Computed values

Ti₂Mo₂Se₇Te (space group Pm, no. 6) by PBEsol+DMFT -> electronic heat capacity coefficient 22.98 mJ/(mol K²)
Al₂ZrTi (space group P4mm, no. 99) by PBEsol+DMFT -> electronic heat capacity coefficient 9.588 mJ/(mol K²)
L12 VPd₃, under biaxial strain of +0.8% in the (111) plane by PBEsol+DMFT (remark: not the ground state) -> electronic heat capacity coefficient 74.48 mJ/(mol K²)
CoPd₂Al₃ (space group P4/mmm, no. 123) by PBEsol+DMFT -> electronic heat capacity coefficient 14.178 mJ/(mol K²)
Pd₃AlGa₂O₆ (space group C2/m, no. 12) by PBEsol+DMFT -> electronic heat capacity coefficient 4.44 mJ/(mol K²)
B2 CoGa (space group Pm3̄m, no. 221), P = 15 GPa by PBEsol+DMFT -> electronic heat capacity coefficient 3.152 mJ/(mol K²)
Ta₃Ru₄Zn (space group R3̄m, no. 166) by PBEsol+DMFT -> electronic heat capacity coefficient 10.128 mJ/(mol K²)
NiC (space group Cmcm, no. 63) by PBEsol+DMFT -> electronic heat capacity coefficient 3.210 mJ/(mol K²)
ZrW₂MoN₂ (space group P4mm, no. 99) by PBEsol+DMFT -> electronic heat capacity coefficient 10.188 mJ/(mol K²)
HT-TiPtGe (space group Pnma, no. 62), (001) facet, d_slab = 3.7 Å by PBEsol+DMFT -> electronic heat capacity coefficient 10.677 mJ/(mol K²)
Nb₂TiSiC₄ (space group P3m1, no. 156), +0.8% [112̄0] uniaxial strain by PBEsol+DMFT -> electronic heat capacity coefficient 10.472 mJ/(mol K²)
SmCoGe, (100)-cut slab, about 11 Å thick, with tin in place of the outermost germanium by PBEsol+DMFT -> electronic heat capacity coefficient 4.032 mJ/(mol K²)
CaRhC (space group P4₂/mmc, no. 131) by PBEsol+DMFT -> electronic heat capacity coefficient 4.587 mJ/(mol K²)
marcasite-type NiSe2 (space group Pnnm) by PBEsol+DMFT -> electronic heat capacity coefficient 5.202 mJ/(mol K²); vs expt.: NiSe2 (Pa-3): Sommerfeld coefficient 8.49 mJ/(mol K²) (by heat capacity)
B11 TiAg (space group P4/nmm) by PBEsol+DMFT -> electronic heat capacity coefficient 1.952 mJ/(mol K²)
SrMg₂Rh (space group Cmcm, no. 63), (001) facet, d_slab = 4.0 Å by PBEsol+DMFT -> electronic heat capacity coefficient 4.480 mJ/(mol K²)
Zr₂Co (space group I4/mmm, no. 139), with the lattice vectors of Ti₂Co by PBEsol+DMFT -> electronic heat capacity coefficient 7.455 mJ/(mol K²); vs expt.: unstrained Zr2Co (I4/mcm): Sommerfeld coefficient 27.99 mJ/(mol K²) (at a low temperature, by calorimetry)
LaCoPb6 (space group P4/mmm) by PBEsol+DMFT -> electronic heat capacity coefficient 23.328 mJ/(mol K²)
CaRu₂O₆ (space group P3̄1m, no. 162), (112̄0) facet, d_slab = 7.8 Å by PBEsol+DMFT -> electronic heat capacity coefficient 9.963 mJ/(mol K²)
CaLaRu₂Sn₂ (space group P4mm, no. 99), under biaxial strain of +1.5% in the (001) plane by PBEsol+DMFT -> electronic heat capacity coefficient 9.102 mJ/(mol K²)
Rh₄Ni₅, (100)-cut slab, ~8 Å thick ({110} of the parent cubic lattice), outermost Ni replaced by Pt by PBEsol+DMFT -> electronic heat capacity coefficient 86.895 mJ/(mol K²)
NbMoSeTe₃ (space group P3m1, no. 156) by PBEsol+DMFT -> electronic heat capacity coefficient 10.950 mJ/(mol K²)
Ta₅NbC₄ (space group P4/m, no. 83), P = 3 GPa by PBEsol+DMFT -> electronic heat capacity coefficient 10.78 mJ/(mol K²)
ZrNbZn6 (space group P4/mmm) by PBEsol+DMFT -> electronic heat capacity coefficient 9.824 mJ/(mol K²)
CaNiAsN (space group P4/nmm, no. 129), (100) facet, d_slab = 7.3 Å by PBEsol+DMFT -> electronic heat capacity coefficient 2.876 mJ/(mol K²)
BaCo₂Si₂, (101)-cut slab, thickness: approx. 11 Å, indexing: ordered cell, substitution: Pb for outermost Si by PBEsol+DMFT -> electronic heat capacity coefficient 10.000 mJ/(mol K²)
RhCu₃Pd₂ (space group P4/mmm, no. 123) by PBEsol+DMFT -> electronic heat capacity coefficient 22.398 mJ/(mol K²)
MnFeZnAl₃ (space group I4/mmm, no. 139) by PBEsol+DMFT -> electronic heat capacity coefficient 38.490 mJ/(mol K²)
MnIr3 (space group Cmcm) by PBEsol+DMFT -> electronic heat capacity coefficient 15.848 mJ/(mol K²)
MoRu (space group Pm3̄m, no. 221) by PBEsol+DMFT -> electronic heat capacity coefficient 16.250 mJ/(mol K²)
RhGa (space group P213), -2% biaxial strain in the (001) plane by PBEsol+DMFT -> electronic heat capacity coefficient 0.840 mJ/(mol K²)
RhCoNi2Al4 (space group Amm2) by PBEsol+DMFT -> electronic heat capacity coefficient 13.576 mJ/(mol K²)